Simulation summary

Formula  Symmetry  Case  lab value  Functional  Atomic volume [Å3/atom]
Pt3Cu2  R-3m  pressurized to 20 GPa  -  HSE06  13.0
C6H17Ag2N3O5S2  P2_1  -  volume 9.75 Å³/atom (173 K, diffraction)  r²SCAN+rVV10  9.5
Cu4CdZnO8  I-4  -  -  r2SCAN  10.1
Mo3Cr  Fm-3m  -  -  r2SCAN  14.8
cubic double perovskite ScPb2TaO6  -  -  -  r2SCAN  13.4
Y7Al8ThO24  Pm  -  -  r2SCAN  10.3
TaCo6Ti5  Cmmm  -  -  r2SCAN  13.5
CuMnIrS4  Imma  -  -  r2SCAN  17.0
KGeIO6  P312  -  -  r2SCAN  14.7
GdAlO3 perovskite  Pnma  -  volume 10.38 Å³/atom (295 K, diffraction)  vdW-DF3-opt2  10.4
Ti2AuC  R-3m  -  -  SOGGA  13.4
LiYVO4  Pnma  -  -  r²SCAN+U  12.8
ZnHfN  P4/nmm  -  -  r2SCAN  13.4
Ti2CrPd  P4/mmm  -  -  r2SCAN  14.7
Zr6PtAl2  P-62m  -  -  vdW-DF-cx  20.5
Co3RhSb4  P2/m  -  -  r2SCAN  17.4
CsLiFeCl4  P-1  -  -  r²SCAN+U+rVV10  25.0
MoSi2-type Cr2Al  -  -2% uniaxial deformation along [100]  -  PET-OMat-S (machine-learned potential)  12.5
TiHfCN  Pmm2  -  -  PBEsol  11.2
Sn4Te3S  Pmn2_1  -  -  r²SCAN+rVV10  30.8
Hf3Ge2  P4/mbm  pressurized to 2.5 GPa  -  PET-OMAD-S (machine-learned potential)  18.0
TiO(SO4)·H2O  P2_12_12_1  -  -  r²SCAN+rVV10  10.5
ZrTiMoPd  F-43m  -  -  EAM (force field)  18.1
TaW2SnS8  P3m1  +1% uniaxial deformation along [11-20]  -  r²SCAN+D3(BJ)  19.5